Compound; Space group; Case; Functional; Remark; Result; observed
LiV2F10·2H2O; P1; -; r2SCAN+U+rVV10; -; "opposite-spin valence band edge below the VBM 2.23 eV; spin splitting between the conduction band edges 0.00 eV"; -
Ta3Sb(PO4)6; R3; at 300 K; r²SCAN; -; constant-volume heat capacity 1.87 MJ/(m³ K); -
Al3InSb2Bi2; Fmm2; -; SCAN0; -; computed VBM–CBM gap 1.30 eV; -
La2PdAu3Ge4; P4mm; -; r²SCAN; -; computed VBM–CBM gap 0.00 eV; -
CrAu6Zn; P4/mmm; -; r²SCAN; -; "magnitude of the Zn quadrupole coupling constant 0.694 MHz; highest NQR transition frequency for Zn 0.208 MHz"; -
Mg2B; P-3m1; -; r²SCAN; -; net magnetic moment μ 0.00 μ_B/atom; -
MgBe6C2N2; R3m; -; AFQMC on cohesion (against r2SCAN); -; AFQMC correction to the cohesive energy -0.24 eV/atom; -
RhSnBi; F-43m; -; r²SCAN; -; density of states at the Fermi level 0.58 per eV per atom; -
NaPaBr4; C2/m; -; r2SCAN+rVV10; -; net magnetic moment μ 0.33 μ_B/atom; -
Ca2Ni4GaAs3; P-4m2; -; r²SCAN; -; "number of electrons in occupied 3d states per Ni atom 8.9; nickel 3d band centre (filled states only, Fermi level at zero) -2.03 eV; number of electrons in occupied 4s states per Ga atom 1.4; gallium 4s band centre (filled states only, Fermi level at zero) -6.76 eV; number of electrons in occupied 4p states per Ga atom 2.5; number of electrons in occupied 4s states per As atom 1.7"; -
Ca3Al2As4; C2/c; Li(Ca) defect, site 8f at 0.12 0.37 0.98, in the growth that favours it most; r2SCAN with HSE06 band edges; -; "defect formation energy of the 0 charge state for EF at the valence band edge 0.68 eV; defect formation energy of the -1 charge state for EF at the valence band edge 0.69 eV"; -
AgSiF6; P-1; -; r²SCAN; -; "energy offset ΔE to the next same-spin valence band 0.78 eV; energy separation between the spin-up and spin-down valence-band maxima 0.32 eV"; -
La6Sn3O2; I4/mmm; -; r²SCAN; -; "number of electrons in occupied 5p states per Sn atom 3.1; tin 5p band centre (filled states only, Fermi level at zero) -1.53 eV; number of electrons in occupied 2p states per O atom 4.7; oxygen 2p band centre (filled states only, Fermi level at zero) -5.14 eV"; -
MnGa2Br4Cl4; C2/m; -; r2SCAN+U+rVV10; -; "barycentre of the filled part of the Br 4p band referenced to the valence band edge Ev -1.30 eV; number of electrons in occupied 3p states per Cl atom 5.4; barycentre of the filled part of the Cl 3p band referenced to the valence band edge Ev -2.40 eV"; -
Ba12Pd6Au; Im-3; -; r²SCAN; -; "elastic tensor component C11 31.3 GPa; elastic tensor component C12 8.0 GPa; elastic tensor component C44 6.5 GPa"; -
NbAg2Zn3; P4/mmm; -; r²SCAN; -; "intraband plasma frequency 6.05 eV; rms electron group velocity at EF 7.60 ×10⁵ m/s; λ × ρ0 11.2 ×10⁻¹⁶ Ω m²; lowest Drude plasma frequency 5.21 eV; maximum plasma frequency 6.43 eV; ρλ product along the best axis 10.3 ×10⁻¹⁶ Ω m²"; -
CaLaFe2O6; P21/m; -; r2SCAN+U; -; "zz component of the Ca electric-field-gradient tensor in its principal axis system -3.03 ×10²¹ V/m²; quadrupole asymmetry parameter for calcium 0.32; magnitude of the Ca quadrupole coupling constant 2.99 MHz; highest NQR transition frequency for Ca 0.635 MHz; zz component of the La electric-field-gradient tensor in its principal axis system 5.85 ×10²¹ V/m²; quadrupole asymmetry parameter for lanthanum 0.81"; -
Co3TeO6; R3; -; r2SCAN+U; -; "bulk-to-shear modulus ratio 2.69; vl 6.43 km/s; shear-wave speed cs 3.21 km/s; Debye sound velocity vD 3.60 km/s; Debye temperature 484 K; minimal lattice thermal conductivity (k_min) 1.5 W/m-K"; -
non-crystalline Hf0.53Ti0.19Ta0.18Zr0.1O2.09; -; -; r2SCAN+rVV10; a learned potential made the glass; "high-frequency dielectric constant 4.62; εs 21.4"; -
SrRu2Ge2B; P4/mmm; -; r²SCAN; -; B0 129 GPa; -
amorphous Ga0.9In0.1O1.5 on 4H-SiC; -; -; r2SCAN with hybrid band edges; "a learned potential made the glass; this method failed a lab check: barrier for electrons"; ΔEc (Ga0.9In0.1O1.5 relative to 4H-SiC) -1.228 eV; -
Hg3ZnTe4; Pm; -; GAM; -; atomic volume 37.5 A^3/atom; -
monoclinic bismuth iron molybdate; -; -; r2SCAN+U; -; ΔEf -1.74 eV/atom; -
AgInS2; Cm; -; r²SCAN; -; atomic volume 22.2 A^3/atom; AgInS2 (R-3m): volume 19.76 Å³/atom (diffraction)
Ba2RhAu3In4; P-4m2; -; r²SCAN; -; resistivity–mean free path product along the worst axis 40.5 ×10⁻¹⁶ Ω m²; -
CaPd4In2Ga; R-3m; -; r²SCAN; metallic, and in good metals electrons carry most of the heat; "bulk-to-shear modulus ratio 2.91; vl 3.36 km/s; shear-wave speed cs 1.63 km/s; Debye sound velocity vD 1.83 km/s; Debye temperature 208 K; minimal lattice thermal conductivity (k_min) 0.54 W/m-K"; -
Sr5P9; Fdd2; -; r²SCAN; -; "mean Bader atomic volume of strontium 19.6 Å3; mean Bader atomic volume of phosphorus 27.4 Å3"; -
Cd3Be2Se4Te; R3m; -; r2SCAN+rVV10; -; harmonic average of the effective mass of holes over crystal directions 0.352 m₀; -
CuSn2TeS3; R-3m; -; r2SCAN+rVV10 shifted to the HSE06 gap; -; "computed offset of the absorption onset above the band gap 0.69 eV; photon energy at which the direct absorption coefficient reaches 10 μm⁻¹ 1.45 eV; coefficient of direct absorption for 589 nm light 15 per μm; ideal solar cell efficiency for a 0.5 μm thick absorber with direct absorption only 8.1 %"; -
Y2IrSi; P2_1/m; -; r²SCAN; -; B0 97 GPa; -
K2LiGaF6; Fm-3m; at 5 GPa; PBEsol+D3(BJ); -; electron band mass 0.67 m₀; -
ZrMoS4; R3m; -; MS0; -; electronic density of states near the Fermi level (within about 0.2 eV) 0.289 states/eV per atom; -